Calculated properties

We ran HSE (33% exact exchange) defect energies in mass action on GaAs, doped with 10^18.45 cm⁻³ Zn, grown at 600 °C with anion share 0.45 and 10^−1 bar of hydrogen, annealed at 550 °C (remark: an upper limit) and found that its decimal logarithm of the compensation charge density in cm⁻³ is 12.
When rhombohedral TiLuO$_{3}$ (R32) (nonmagnetic calculation) is calculated with r2SCAN, the density is 7.51 g/cm³ and the cohesive energy is 6.87 eV atom⁻¹.
When hexagonal Ga$_{2}$Li (P6$_{3}$/mmc) is calculated with r2SCAN, the heat of formation is -0.3 eV atom⁻¹.
When cubic PtYP (F$\bar{4}$3m) is calculated with r2SCAN, the heat of formation is -1.2 eV atom⁻¹.
When tetragonal K$_{3}$GeClF$_{6}$ (P4/mbm) is calculated with HSE06, the computed E$_{g}$ (direct) is 6.75 eV.
When rhombohedral Be$_{5}$Ni$_{5}$P (R3m) is calculated with r2SCAN, the V/N is 9 A^3/atom.
We ran rev-vdW-DF2 on a two-dimensional crystal of rhombohedral GeTiO$_{3}$ (R$\bar{3}$) (layer number N = 1) and found that its cleaving energy is 0.2 J m⁻².
We ran r2SCAN on tetragonal Ga$_{3}$KGe (I4mm) and found that its heat of formation is -0.2 eV atom⁻¹.
When tetragonal Ru$_{2}$AlTa (P4/mmm) is calculated with PBEsol, the softest optical mode frequency at q = 0 (negative if unstable) is 138.0 1/cm, the phonon-limited basal-plane resistivity at 300 K is 8.183 μΩ·cm, the c-axis ρ$_{e}$-ph at 300 K is 25.34 μΩ·cm, the total EPC strength λ is 0.187 and the electron mean free path λ (300 K) is 34.23 nm.
When tetragonal TaUFrO$_{6}$ (P4$_{1}$) is calculated with r2SCAN, the shear modulus G is 57 GPa and the Young's modulus E is 139 GPa.
When PtSi2As2 (Pmmn) is calculated with r2SCAN, the density is 6.29 g/cm³, the signed distance to the hull of all other phases (positive above) is 137 meV atom⁻¹ and the cohesive energy is 4.40 eV atom⁻¹.
When trigonal Th$_{2}$YO (P$\bar{3}$m1) (nonmagnetic calculation) is calculated with r2SCAN, the density is 8.91 g/cm³, the cohesive energy is 6.18 eV atom⁻¹ and the DOS at the Fermi level is 0.981 per eV per atom.
When tetragonal ordered Ge$_{0.5}$Sn$_{0.5}$C (P$\bar{4}$m2) is calculated with PBEsol (remark: without LO-TO splitting), the highest-frequency Γ mode without LO–TO splitting is 683 1/cm.
When the rhombohedral Mg$_{2}$PoTe(10$\bar{1}$1) surface (R$\bar{3}$m) is calculated with r2SCAN+rVV10, the surface formation energy is 0.5 J m⁻².
When tetragonal Au$_{2}$Pt$_{3}$ZrLi$_{4}$ (P4/mmm) is calculated with r2SCAN, the V/N is 15 A^3/atom.
When Ge_(1−x)Si_x (x = 10%) doped with 10^20.07 cm⁻³ Ga and grown at 800 °C is calculated with r2SCAN (remark: an upper limit), the decimal logarithm of the compensation charge density in cm⁻³ is 12.
We ran LDA on B2 GaNi (Pm$\bar{3}$m) and found that its heat of formation is -0.4 eV atom⁻¹. Experiment gives GaNi (Pm-3m) a formation enthalpy of -89.81 kJ/mol (powder, 298 K, direct synthesis calorimetry).
When the (010) surface of marcasite FeS2 (Pnnm) (no spin) is calculated with r2SCAN+rVV10, the surface formation energy is 1.7 J m⁻².
When tetragonal CsSeCN (P4mm) is calculated with r2SCAN+rVV10, the V/N is 29 A^3/atom.
We ran r2SCAN on trigonal HfLi$_{2}$N$_{2}$ (P$\bar{3}$m1) and found that its effective mass of the large hole polaron is 0.791 m_0, its Fröhlich α$_{e}$ is 1.76, its large electron polaron binding energy is 130.0 meV, its Fröhlich coupling constant for holes is 1.43 and its hole Fröhlich polaron binding energy E$_{pol}$ is 104.9 meV.
We ran PBE on trigonal ordered Ta$_{1.5}$Nb$_{0.5}$VN$_{3}$ (P321) (remark: doubtful) and found that its DOS within ~0.4 eV of E$_{F}$ is 0.223 states/eV per atom.
When trigonal Nb$_{6}$LaS$_{8}$ (P$\bar{3}$) is calculated with r2SCAN+rVV10, the maximum plasma frequency over all directions is 4.32 eV and the range of the plasma energy ħω_p over all directions (highest minus lowest) is 3.30 eV.
When rhombohedral CdCl$_{2}$ (R$\bar{3}$m) (uniaxial strain ∥ [11$\bar{2}$0]: +0.8%) is calculated with PBE+D3(BJ), the cell parameter along the c axis is 17.42 Å, the density is 4.047 g/cm³, the average distance from each atom to its closest neighbor is 2.649 Å, the shortest Cd–X distance (X in the first shell) is 2.649 Å, the distance from cadmium to the furthest atom in its first coordination sphere is 2.661 Å and the average strain perpendicular to the loading direction is -0.267 %. As measured, unstrained CdCl2 (hexagonal, R-3m) has a = 3.854, c = 17.46 Å. As measured, unstrained CdCl2 (rhombohedral, R-3m) has a density of 4.08 g/cm³ (298 K).
We ran linear response in PBEsol on tetragonal HgSrBa (I4mm) and found that its electron-phonon coupling constant is 0.36.